WMn$_{2}$Si (Fm$\bar{3}$m, No. 225) was studied in r2SCAN meta-GGA, where its imaginary dielectric function ε$_{2}$ (interband only) at 3 eV equals 40 and its imaginary dielectric function ε$_{2}$ (interband only) at 5 eV equals 14.
Within r2SCAN+U, MgMn3CrO8 (Cm) is found to have a C11 of 239 GPa, a C12 of 89.6 GPa, a C13 of 88.5 GPa, a C22 of 261 GPa, a C23 of 77.9 GPa and a C33 of 247 GPa.
Within r2SCAN+rVV10, Np$_{3}$ScK$_{4}$Se$_{8}$ (R$\bar{3}$m, No. 166) is found to have an opposite-spin valence band edge below the VBM of 1.58 eV and a CBM offset between the two spin channels of 0.31 eV.
KCr(PO4)F (Pna21) was studied in HSE06 hybrid DFT, where its calculated bandgap equals 4.46 eV.
N on O's site in Bi2O2(SO4) (C2/c) (site 8f at 0.09 0.36 0.78, in the growth that favours it most) was studied in r2SCAN with HSE06 band edges (remark: further charges may be stable), where its energy of defect formation with the Fermi level at the gap centre equals 2.54 eV.
Within r2SCAN with HSE06 band edges, antisite Ga on the Mg sublattice in inverse spinel magnesium gallium oxide (Imma, No. 74) (remark: further charges may be stable) is found to have a (0/+1) level relative to the valence band maximum of 4.51 eV and a (0/+1) level's depth below the conduction band minimum of 0.04 eV.
Within r2SCAN meta-GGA, bismuth pyrotitanate (Bi$_{2}$Ti$_{2}$O$_{7}$) (C2/m, No. 12) is found to have an electron Fröhlich coupling constant of 2.68, an electron polaron binding energy E$_{p}$ of 168 meV, a polaron-renormalized electron effective mass of 2.1 m₀, a Frohlich coupling strength for holes of 3.67, an E$_{b}$ (hole polaron) of 232 meV and an average LO phonon energy of 60 meV.
Within GGA-PBEsol, MgAg2SnS4 (I-42m) is found to have an E$_{form}$ of -0.55 eV per atom.
ordered ZnTe$_{0.5}$Se$_{0.5}$ (P$\bar{4}$m2, No. 115) was studied in r2SCAN+rVV10 (remark: without LO-TO splitting), where its maximum zone-center phonon frequency (no LO-TO splitting) equals 196 cm⁻¹.
alpha-zinc diphosphide (P4$_{3}$2$_{1}$2, No. 96) was studied in r2SCAN meta-GGA, where its E$_{form}$ equals -0.33 eV per atom. When it is measured, the formation enthalpy is -101.7 kJ/mol (tetragonal, 298 K).
Within SCAN, GaInNSb (P3m1, No. 156) is found to have an E$_{form}$ of 0.08 eV per atom.
Within r2SCAN shifted to the HSE06 gap, Ag6OF4 (Cc) is found to have a refractive index extrapolated to infinite wavelength of 2.48, an electronic part of the relative permittivity (ε$_{el}$) of 6.13, a refractive index at a wavelength of 589 nm of 2.76, a long-wavelength Δn of 0.333, a Δn at 589 nm of 0.506 and a direct absorption onset at α = 1 μm⁻¹ of 1.27 eV.
NaZnB$_{3}$H$_{12}$ (P2$_{1}$/c, No. 14) was studied in r2SCAN meta-GGA, where its electron effective mass along b equals 0.81 m₀, its m$_{e}$* at 9° from c equals 1.2 m₀ and its electron mass in a direction 9° away from the perpendicular to the b–c plane equals 11 m₀.
Within r2SCAN+rVV10, bcc Nb(100) deposited on orthorhombic ScAlN$_{2}$(010) [wurtzite (10-10)] is found to have a shortest interfacial contact distance of 2.08 Å and an interface dipole of 1.67 eV.
Within r2SCAN meta-GGA, PtPd$_{2}$Cr (P4/mmm, No. 123) is found to have an average QTAIM charge of Cr of 1.09 e, an average QTAIM charge of Pd of -0.23 e and an average QTAIM charge of Pt of -0.63 e.
Within r2SCAN meta-GGA, Rb3OCl (Pnma) is found to have a volume per atom of 29.6 Å³ per atom.
R-3m PtCoO2(0001) on R-3m Ba3As2O8(0001), fit 2 was studied in r2SCAN+rVV10 with HSE06 band edges (remark: this method failed a lab check: a barrier's change between two metals on one substrate), where its n-type Schottky barrier height equals 2.84 eV and its p-type Schottky barrier height equals 3.43 eV.
tetragonal MnPd(101) deposited on orthorhombic MgB$_{4}$(001) was studied in r2SCAN+rVV10, where its shortest interfacial contact distance equals 2.20 Å and its interface dipole equals 0.246 eV.
Within r2SCAN meta-GGA, AgBaB$_{3}$S$_{6}$ (Cc, No. 9) is found to have a maximum thickness-shear-mode (TSM) coupling coefficient k² of 1.6 %, a highest transverse thin-film piezoelectric coefficient e$_{31}$,f of 0.22 C/m² and an energy harvesting figure of merit in the optimum orientation of 0.72 GPa.
RuBa$_{2}$O$_{2}$Se$_{2}$ (C2/m, No. 12) was studied in HSE06 hybrid DFT, where its maximum atom-resolved spin moment equals 1.311 Bohr magnetons.
Within HSE06 hybrid DFT, AuBaAs (P$\bar{6}$m2, No. 187) is found to have a calculated electronic band gap E$_{g}$ with SOC included of 0.00 eV.
Within r2SCAN+U, a random alloy of Ni0.5Zn1.5P2O7 (C2/m) is found to have an average Ni–O bond length of 2.02 Å and an average Zn–O bond length of 2.03 Å.
Within r2SCAN meta-GGA, beta-TaNO (-2% equibiaxial strain in (001)) is found to have a lowest ω$_{opt}$(Γ) (< 0 if imaginary) of 136.7 cm⁻¹, a direction-averaged optical dielectric constant of 7.960 and a directionally averaged long-wavelength refractive index of 2.821.
In$_{3}$Ru (P4$_{2}$/mnm, No. 136) was studied in B3LYP, where its characteristic Debye temperature Θ equals 286 K. Measurements on it find a Debye temperature of 258 K (single crystal, calorimetric, specific heat).
Bi$_{2}$SrO$_{4}$ (C2/m, No. 12) was studied in r2SCAN+rVV10, where its nearest-neighbour bond length d(Bi–O) equals 2.01 Å and its nearest-neighbour bond length d(Sr–O) equals 2.49 Å.
Within r2SCAN meta-GGA, a (10$\bar{1}$1)-oriented Al$_{7}$C$_{3}$N$_{3}$ surface (P6$_{3}$mc, No. 186) (Al termination above AlC and, on the other side, C termination above Al and N) is found to have a surface energy γ̄ (mean of top and bottom surfaces) of 1.87 J/m2 and a mean direction-averaged surface stress (tensile positive) of 0.0 N/m.
VHf$_{2}$S$_{2}$Se$_{4}$ (P3m1, No. 156) was studied in rev-vdW-DF2, where its volume per atom equals 22.3 Å³ per atom.
Within r2SCAN+U, CoSb$_{2}$O$_{4}$ (P4$_{2}$/m, No. 84) is found to have a m$_{e}$* (DOS) of 2.1 m₀, an effective density of states in the conduction band at 300 K of 7.7e+19 cm⁻³, an energy difference from the first conduction band to the next with the same spin of 0.15 eV, a m$_{h}$* of 7.4 m₀, an effective hole mass for density of states calculations of 10 m₀ and an effective DOS N$_{v}$ (T = 300 K) of 8.1e+20 cm⁻³.
A F self-interstitial in SnPF$_{7}$ (P1, No. 1) was studied in r2SCAN+rVV10 with HSE06 band edges, where its (−1/+1) level relative to the valence band maximum equals 2.77 eV and its (−1/+1) level's depth below the conduction band minimum equals 3.48 eV.
RhMgLa (Pnma, No. 62) was studied in r2SCAN meta-GGA, where its lanthanum 5d occupation number per atom equals 2.4, its DOS-weighted average of E − E$_{F}$ over occupied La 5d states equals -2.14 eV, its lanthanum 4f occupation number per atom equals 0.2, its DOS-weighted average of E − E$_{F}$ over occupied La 4f states equals -1.72 eV, its rhodium 4d occupation number per atom equals 8.6 and its DOS-weighted average of E − E$_{F}$ over occupied Rh 4d states equals -2.21 eV.
a Pt(001) coating on Al-terminated LiAlO$_{2}$(101) was studied in r2SCAN+rVV10 (remark: this method failed a lab check: a work of adhesion's change between two substrates), where its work of separation equals 1.46 J/m2, its work of adhesion (capped at twice the metal surface energy) equals 1.46 J/m2 and its equilibrium contact angle equals 115 °.
Within r2SCAN meta-GGA, YPt6Al (P4/mmm) is found to have a volume per atom of 16.0 Å³ per atom.